First-principles data

Formula; Space group; Case; Theory; Result; expt.
TlYAgTe4; P4/nmm; -; r2SCAN+rVV10; formation energy -0.7 eV per atom; -
B2 RuAl; No. 221; -2.25% (111) biaxial strain, out-of-plane dimension fixed; GGA-PBEsol; computed band gap 0.0 eV; unstrained RuAl (Pm-3m): band gap 0 eV (metallic, no gap)
Er6AcIr2Po2; Imm2; -; r2SCAN meta-GGA; "density 10.91 g/cm³; energy above competing phases 50 meV/atom; states at Fermi level 0.80 per eV per atom"; -
tetragonal TiAl₃; No. 123; -; r2SCAN meta-GGA; resistivity times mean free path, ρλ (along c) 9.138 10⁻¹⁶ Ω m²; -
PtGeSe; P213; -; HSE06 hybrid DFT; computed least direct gap 1.56 eV; -
Nb2C; P-3m1; -; GGA-PBEsol; "density 7.926 g/cm³; mean distance to the nearest neighbour 2.180 Å; lattice constant a 3.110 Å; lattice constant c 4.947 Å; mean distance from Nb to its 3 nearest neighbours 2.180 Å"; density 7.86 g/cm³ (Mo2C type, pycnometer), a = 3.128, c = 4.974 Å (Mo2C type, pseudohexagonal)
tetragonal Rb₃Mg₂H₇; No. 139; -; r2SCAN+rVV10; formation energy -0.4 eV per atom; -
monoclinic CaBeB₂O₅; No. 5; -; HSE06 hybrid DFT; computed band gap 7.2 eV; -
orthorhombic ThOs₂SiC; No. 63; -; r2SCAN meta-GGA; formation energy -0.6 eV per atom; -
tetragonal NbWMo; No. 107; -; r2SCAN meta-GGA; volume 16 Å³ per atom; -
rhombohedral LaI₂; No. 166; -; r2SCAN+rVV10; "density 5.42 g/cm³; energy above competing phases 73 meV/atom; cohesive energy 3.96 eV/atom; states at Fermi level 0.69 per eV per atom"; -
tetragonal RbTlPb₂F₆; No. 99; -; HSEsol; "computed least direct gap 3.54 eV; density 6.95 g/cm³"; -